Task: estimate the r²SCAN+rVV10 result for C15H15BF4N2 (space group P2_1, No. 4).
Answer: volume 8.8 A^3/atom

Task: estimate the r2SCAN result for In2AlO4 (space group P63/mmc).
Answer: volume 11.9 A^3/atom

Task: estimate the LDA result for CsNaPdH2 (space group I4mm) (+0.75% biaxial strain in the (001) plane).
Answer: volume 20.4 A^3/atom

Q: What does r²SCAN+rVV10 give for TlGaCl4 (space group P21/m)?
A: The volume is 30.5 A^3/atom.

Task: estimate the r2SCAN result for Ca2Pd2Sn (space group C2/c).
Answer: volume 22.8 A^3/atom

Q: What does HSE06+D3 give for Ge2P2Se6 (space group Pc)?
A: The volume is 24.3 A^3/atom.

Q: What does r2SCAN give for Cd3Al3Sb3SO2 (space group Cm, No. 8)?
A: The volume is 23.9 A^3/atom.

Q: What does r2SCAN give for LiTaS3 (space group Pnma, No. 62)?
A: The volume is 19.0 A^3/atom.

Task: estimate the r2SCAN result for Ti8In2C3N3 (space group P-3m1, No. 164).
Answer: volume 12.2 A^3/atom

Q: What does SCAN+rVV10 give for BaSrPd2Ge6 (space group Amm2, No. 38)?
A: The volume is 20.7 A^3/atom.

Task: estimate the r2SCAN result for Co5Ga3 (space group Cmmm, No. 65).
Answer: volume 11.6 A^3/atom

Task: estimate the r2SCAN result for BaGa4Se7 (space group Pc).
Answer: volume 26.9 A^3/atom
Experiment gives it a volume of 26.01 Å³/atom (93 K, diffraction).